We ran r²SCAN with HSE06 band edges on a germanium-on-mercury antisite defect in Hg$_{2}$Ge$_{2}$AsP$_{3}$ (C2, monoclinic) and found that its ε(2+/+) − E$_{v}$ is 0.48 eV, its E$_{c}$ − ε(2+/+) is 0.01 eV, its ε(+/0) − E$_{v}$ is 0.49 eV and its E$_{c}$ − ε(+/0) is 0.00 eV.

When MnBr$_{4}$ (manganese bromide) (P2/c, monoclinic) is calculated with HSE06 hybrid DFT, the theoretical lowest direct bandgap is 0.69 eV.

When CoMoO4Cl (#129) is calculated with r²SCAN+U+rVV10, the E above hull is 113 meV per atom and the volumetric mass density is 3.65 g/cm3.

We ran r2SCAN meta-GGA on SrMg$_{5}$Ni$_{2}$ intermetallic (Immm, orthorhombic) and found that its ε$_{2}$ at 3 eV excluding the intraband (Drude) term is 5.8 and its ε$_{2}$ at 5 eV excluding the intraband (Drude) term is 2.5.

When a self-trapped electron in Ru2Ge3 (Pbcn) is calculated with r2SCAN meta-GGA (remark: no self-trapped carrier was found), the self-trapping energy E$_{ST}$ is 0.00 eV.

When UNa2F8 (I4/mmm, tetragonal) (under biaxial strain of +1.2% in the (001) plane) is calculated with HSE06 hybrid DFT, the theoretical lowest direct bandgap is 4.886 eV, the reciprocal of the direction-averaged inverse hole effective mass is 4.447 m0, the E$_{strained}$ − E$_{unstrained}$ is 0.487 meV per atom and the ⟨σ$_{∥}$⟩ (tension positive) is 0.390 GPa.

We ran HSE12s+SOC on a (100)-cut slab of Ta$_{2}$WMn intermetallic (slab thickness ca. 9 Å, Miller indices {110} referred to the underlying cubic lattice) and found that its mean density of states in a window of roughly ±0.2 eV centred on E$_{F}$ is 0.588 states/eV per atom.

We ran r2SCAN meta-GGA on CaSc$_{2}$Ru intermetallic (P4/mmm, tetragonal) and found that its elastic stiffness constant C$_{11}$ is 154 GPa, its elastic stiffness constant C$_{12}$ is 16.2 GPa, its elastic stiffness constant C$_{13}$ is 30.8 GPa, its elastic stiffness constant C$_{33}$ is 76.8 GPa, its elastic stiffness constant C$_{44}$ is 23.4 GPa and its elastic stiffness constant C$_{66}$ is 18.6 GPa.

We ran PET-MAD-S 1.6+D3(BJ) (machine-learned potential) on AgCuGa2Te3S (Cm) (+3% biaxial strain in the (001) plane, other dimensions held) and found that its softest optical mode frequency at q = 0 (negative if unstable) is 53.25 cm-1.

When CdBeTe$_{2}$ (cadmium beryllium telluride) (Cm, monoclinic) is calculated with r²SCAN+rVV10, the elastic stiffness constant C$_{46}$ is 6.0 GPa.

We ran optPBE-vdW on antimony replacing copper in T′-lanthanum cuprate (1-in-5 replacement) (remark: doubtful: it includes the strain energy of another functional's geometry) and found that its substitution energy is -0.59 eV.

When Ba2Ta2O7 (C2/m) is calculated with HSE06 hybrid DFT, the theoretical energy gap is 5.70 eV.

We ran r²SCAN+rVV10 on K$_{4}$Y$_{3}$PuSe$_{8}$ (potassium yttrium plutonium selenide) (R$\bar{3}$m, rhombohedral) and found that its magnetization is 0.13 T.

When RbNa$_{2}$AgO$_{2}$ (rubidium sodium silver oxide) (Pnnm, orthorhombic) (lattice parameters set to RbNa$_{2}$AuO$_{2}$ values) is calculated with HSE06 hybrid DFT, the theoretical energy gap is 3.14 eV.

We ran r2SCAN meta-GGA on NiOTe (P4/nmm, tetragonal) and found that its shear modulus G is 32.9 GPa, its elastic modulus (E) is 86.8 GPa, its Poisson's ratio is 0.32, its volumetric mass density is 6.39 g/cm3, its bulk modulus under hydrostatic loading is 58.6 GPa and its universal anisotropy index A^U is 3.6.

When MgAuGa (P-62m) is calculated with r2SCAN meta-GGA, the mean atoms-in-molecules (AIM) basin volume for Mg is 6.0 Å³, the mean atoms-in-molecules (AIM) basin volume for Au is 28.9 Å³ and the mean atoms-in-molecules (AIM) basin volume for Ga is 18.1 Å³.

We ran r2SCAN meta-GGA on Heusler Co$_{2}$TaAl and found that its highest magnetic moment on any atom is 1.18 μB, its magnetization is 0.45 T, its absolute value of the spin polarization at E$_{F}$ is 100 % and its magnetic energy difference ΔE = E$_{other}$ − E$_{FM}$ (lowest-energy other order) is 131 meV per magnetic atom. Experimentally, it has an ordered moment of 0.75 μB (for Co) and a saturation moment per atom of 0.375 μB.

When Lu2ZrO5 (Cmcm) is calculated with a search for hops corrected in HSE06 (with a learned potential, which alone relaxed some or all structures) (remark: here with no correction for the supercell's size), the V_O diffusion barrier E$_{mig}$ for transport in all three directions at the HSE06 level is 2.08 eV.

When karelianite (vanadium sesquioxide) (under biaxial strain of -3% in the (10$\bar{1}$0) plane) is calculated with DFT (PBEsol), the cell volume per atom is 9.1 Å³ per atom. Measurements on unstrained V2O3 (R-3c) find a volume of 9.86 Å³/atom (diffraction).

We ran r²SCAN+rVV10 on AsSe$_{6}$IF$_{6}$ (P2/c, monoclinic) and found that its formation energy is -1.20 eV/atom.

When C$_{14}$H$_{14}$Mn$_{2}$N$_{2}$O$_{16}$P$_{2}$ (P$\bar{1}$, triclinic) is calculated with r²SCAN + spin-orbit coupling, the magneto-crystalline anisotropy energy density K$_{MCA}$ is 0.031 MJ/m³ and the E$_{MAE}$ is 0.047 meV per magnetic atom.

We ran DFT (PBEsol) on CuMo$_{8}$ intermetallic (I4/mmm, tetragonal) (+1.5% [110] uniaxial strain, lateral dimensions fixed) and found that its mean density of states in a window of roughly ±0.2 eV centred on E$_{F}$ is 0.791 states/eV per atom, its E$_{strained}$ − E$_{unstrained}$ is 3.712 meV per atom and its uniaxial tensile stress (negative in compression) is 5.224 GPa.

When Gd3Os (Pnma) is calculated with r2SCAN meta-GGA, the volumetric mass density is 10.06 g/cm3, the signed distance to the hull of all other phases (positive above) is -7 meV per atom and the density of states at the Fermi level is 0.68 per eV per atom.

When Ba3ZnO4 (R-3c) is calculated with r2SCAN meta-GGA, the cell volume per atom is 18.6 Å³ per atom.